Calculated properties

When ScCoAgCl6 in P-31c is calculated with r²SCAN+U, the splitting between the top valence band and the next same-spin band is 0.00 eV. We ran r²SCAN on Zr2InBa3O9 in P-3m1 and found that its bulk modulus B_0 is 140 GPa. When holes in Sr3Sc2O6 in I4/mmm is calculated with r²SCAN+SOC, the Seebeck coefficient α for a doping density of 1e+18/cm³ at 900 K is 701 uV/K, the Seebeck coefficient α for a doping density of 1e+19/cm³ at 900 K is 503 uV/K, the Seebeck coefficient α for a doping density of 1e+20/cm³ at 900 K is 308 uV/K and the Seebeck coefficient α for a doping density of 1e+21/cm³ at 900 K is 142 uV/K. When Pd2P2O7 in C2/c is calculated with r²SCAN+SOC (remark: The undoped crystal's own electrons and holes change the coefficient by 10 μV/K or more up to 10¹⁹ per cm³ at 900 K, and the second set's often at heavier doping and lower temperature too. Those values, of which some even have their sign reversed, hang on the gap, and on giving electrons and holes the same relaxation time. r2SCAN usually makes a gap too narrow. HSE06 gives these bands a gap of 2.85 eV; The holes are so heavy that they may hop rather than move in bands, which the calculation assumes), the thermoelectric power of the undoped crystal at 600 K is -873 uV/K and the thermoelectric power of the undoped crystal at 900 K is -609 uV/K. When InAu2Y in P63/mmc is calculated with r²SCAN, the volume-normalized absorption cross section of a small nanosphere in water (400–700 nm) is 20 μm²/μm³ and the volume-normalized absorption cross section of a small nanosphere in water (700–1350 nm) is 7.0 μm²/μm³. When oxygen at an interstitial site in Ni2In-type AlZr2 is calculated with r²SCAN, the E_b of one added O atom is 4.48 eV, the change in cell volume induced by one extra oxygen atom is 6.7 Å3 and the O-induced change in net cell magnetic moment (one atom added) is 0.00 μ_B. We ran r²SCAN+SOC on ordered Sc2In0.5Al0.5 in P-6m2 and found that its average DOS within approximately ±0.2 eV of the Fermi level is 1.259 states/eV per atom. When a RuZn3/ZnO(0001) Schottky contact is calculated with r²SCAN, the γ_int is 1.19 J m⁻². We ran r²SCAN on AgLa4O7 in C2/m and found that its elastic tensor component C11 is 238 GPa, its elastic tensor component C12 is 125 GPa, its elastic tensor component C13 is 76.4 GPa, its elastic tensor component C22 is 239 GPa, its elastic tensor component C23 is 57.4 GPa and its elastic tensor component C33 is 140 GPa. When C13H9CuN3O3S2 in P-1 is calculated with r²SCAN+rVV10 shifted to the HSE06 gap, the long-wavelength limit of the optical refractive index n_∞ is 1.89, the ε_∞ is 3.57, the real part of the complex refractive index at 589 nm is 1.98, the optical birefringence (λ → ∞) is 0.390, the birefringence Δn at 589 nm is 0.451 and the direct absorption edge (α = 1 μm⁻¹) is 2.68 eV. We ran r²SCAN on NdMg2 in Fd-3m and found that its atomic volume is 27.2 Å³ per atom. When it is measured, the volume is 27.16 Å³/atom (diffraction). We ran r²SCAN on InAsS4 in I-4 (remark: signs depend on the cell's orientation) and found that its d14 coefficient for second-harmonic generation is -31.5 pm/V and its d31 coefficient for second-harmonic generation is -20.8 pm/V. When Pd4Se(100) (P-421c)/Pd4S(100) (P-421c) is calculated with r²SCAN+rVV10, the work per unit area to separate the interface into two free surfaces is 3.34 J m⁻², the shortest interatomic distance across the interface is 2.65 Å and the contact potential difference Φ(Pd4Se) − Φ(Pd4S) is -0.0255 eV. We ran PBEsol+D3(BJ) on As4Se3Te3 in Cm (remark: doubtful: it includes the strain energy of another functional's geometry) and found that its E_f is -0.06 eV/atom. We ran r²SCAN+rVV10 on PtSbSe4 in C2/m and found that its density of states at the Fermi energy including spin-orbit interaction is 0.58 per eV per atom. When Ga2Se2Te in I41md ((100) in-plane biaxial strain of +1.5%) is calculated with B1WC, the calculated direct band gap is 2.482 eV. When YSi on Si(001), with segregated Se is calculated with r²SCAN with HSE06 band edges (remark: this method failed its lab check), the barrier height Φ_Bn is 0.40 eV and the barrier height Φ_Bp is 0.72 eV. We ran r²SCAN+rVV10 on ordered InSe0.75S0.25 in Pmn21 and found that its per-atom electron population of the occupied In(5s) states is 1.4, its DOS-weighted average of E − E_VBM over occupied In 5s states is -4.11 eV, its per-atom electron population of the occupied In(5p) states is 1.3, its per-atom electron population of the occupied Se(4p) states is 4.5, its DOS-weighted average of E − E_VBM over occupied Se 4p states is -2.66 eV and its per-atom electron population of the occupied S(3p) states is 4.7. When MnSe2 in R-3m is calculated with r²SCAN+rVV10, the orbital-resolved DOS at E_F for Mn 3d (eV⁻¹ per Mn atom) is 0.14 and the orbital-resolved DOS at E_F for Se 4p (eV⁻¹ per Se atom) is 0.29. We ran r²SCAN on TiSc4AsTe2 in P2/m (remark: not the ground state) and found that its total magnetic moment per atom is 0.40 Bohr magnetons per atom. We ran r²SCAN on LaY3O6 in Ia-3 and found that its average vibrational frequency of the lanthanum atoms is 143 1/cm, its average vibrational frequency of the yttrium atoms is 194 1/cm and its average vibrational frequency of the oxygen atoms is 380 1/cm. When hole-type charge carriers in Ta3N5 in Cmcm is calculated with r²SCAN+SOC, the Seebeck coefficient α for a doping density of 1e+18/cm³ at room temperature is 514 uV/K, the Seebeck coefficient α for a doping density of 1e+19/cm³ at room temperature is 320 uV/K, the Seebeck coefficient α for a doping density of 1e+20/cm³ at room temperature is 152 uV/K and the Seebeck coefficient α for a doping density of 1e+21/cm³ at room temperature is 42 uV/K. We ran r²SCAN on GaYb in Pm-3m and found that its plasma frequency ω_p is 4.68 eV, its r.m.s. Fermi speed is 4.86 ×10⁵ m/s and its ρ_0λ product is 11.4 ×10⁻¹⁶ Ω m². We ran r²SCAN+rVV10 on the (01-12) face of α-Hg and found that its work function Φ is 4.31 eV. Experimentally, Hg (solid, R-3m) has a work function of 4.43 eV (polycrystal, 173 K). When Li3TaTe4 in P-43m is calculated with HSE06+BSE, the E_B of the lowest-lying direct exciton is 1.115 eV and the lowest bright exciton energy is 2.000 eV. We ran r²SCAN on an Au5Sn/CdS(0001) Schottky contact and found that its γ_int is 0.17 J m⁻². We ran r²SCAN on Rh5NiMn6 in Immm and found that its local magnetic moment on Ni is 0.98 μ_B. When NbUCaO6 in P-31c is calculated with r²SCAN+U, the atomic volume is 14.3 Å³ per atom. We ran HSE06 on PaP2O6F2 in P-3m1 and found that its calculated lowest direct bandgap is 3.60 eV. When a native calcium interstitial in Ca2SrSe3 in P-3m1 is calculated with r²SCAN+rVV10 with HSE06 band edges, the (+1/+2) thermodynamic transition level above the valence band edge is 2.78 eV, the (+1/+2) thermodynamic transition level below the conduction band edge is 0.19 eV, the (0/+1) thermodynamic transition level above the valence band edge is 2.92 eV and the (0/+1) thermodynamic transition level below the conduction band edge is 0.05 eV. We ran r²SCAN on Sn4AuRh3Ca2 in P-4m2 and found that its main component V_zz of the EFG tensor at Ca is 0.93 ×10²¹ V/m², its η_Q(Ca) is 0.41, its abs(C_Q) for Ca is 0.919 MHz and its highest-frequency Ca NQR line is 0.193 MHz. When OsAsSe in P21/c is calculated with r²SCAN, the lowest ω_opt(Γ) (< 0 if imaginary) is 116.7 1/cm.